Calculated properties

formula & symmetry & system & functional & result & measured \\
\hline
IrRhAl2 & P4/mmm & 1 + 1 superlattice & r²SCAN & Debye characteristic temperature from elastic data 451.6 K & - \\
Na$_4$BiGaO$_6$ & C2 & - & HSE & mean atomic volume 12 A^3/atom & - \\
rhombohedral potassium niobate & - & -0.75% biaxial strain in the (0001) plane & PET-MAD-S 1.6+D3(BJ) (machine-learned potential) & mean atomic volume 13 A^3/atom & unstrained KNbO3 (P4mm): volume 12.98 Å³/atom (diffraction) \\
Nb2C & P-3m1 & - & GGA-PBEsol & mean atomic volume 14 A^3/atom & - \\